Calculated properties

[r²SCAN+rVV10] Bi3La (Cmcm, #63): states at the Fermi level = 0.54 per eV per atom
[r²SCAN+rVV10 with HSE06 band edges] CaAl2Si2-type BaCd2As2 (P-3m1), interstitial Cd, in the growth that favours it most (remark: further charges may be stable): formation energy with Fermi level at valence band top (charge +2) = 0.63 eV, formation energy with Fermi level at valence band top (charge +1) = 1.38 eV, formation energy with Fermi level at valence band top (charge 0) = 2.35 eV
[r²SCAN+rVV10] Na2O(111) (Fm-3m) on ThO2(111) (Fm-3m), fit 2: work of separation = 0.328 J/m², shortest distance across = 2.31 Å, interface dipole = -0.497 eV
[r²SCAN+D4] AsCu3S4 (P-43m, #215): density of states within about 0.4 eV of the Fermi level = 0.325 states/eV per atom
[r²SCAN+rVV10] Br6In2PuRb (P1, #1): electron density of states mass = 23 m_e, effective density of conduction states at 300 K = 2.7e+21 per cm³, distance to the next conduction band of its spin = 0.02 eV, hole density of states mass = 20 m_e, effective density of valence states at 300 K = 2.2e+21 per cm³, distance to the next valence band of its spin = 0.16 eV
[r2SCAN] AgNiSe2 (P63/mmc): states at the Fermi level per eV per atom of its element (Ag 4d) = 0.057, states at the Fermi level per eV per atom of its element (Ni 3d) = 0.45, states at the Fermi level per eV per atom of its element (Se 4p) = 0.53
[HSE06] GaO4P (I-4, #82): calculated band gap = 6.79 eV; vs experiment: GaO4P (P3121): band gap = 7.1 eV
[r²SCAN+rVV10 with HSE06 band edges] MgAl2Se4 on WS2 (remark: this method failed a lab check: barrier for holes): hole barrier from the lower sheet into the upper = -0.476 eV